The measured electron affinity of Re is 5.8 kJ/mol. The electron affinity of Ca is 2.4 kJ/mol. The electron affinity of Tl is 31 kJ/mol. C has an electron affinity of 122 kJ/mol.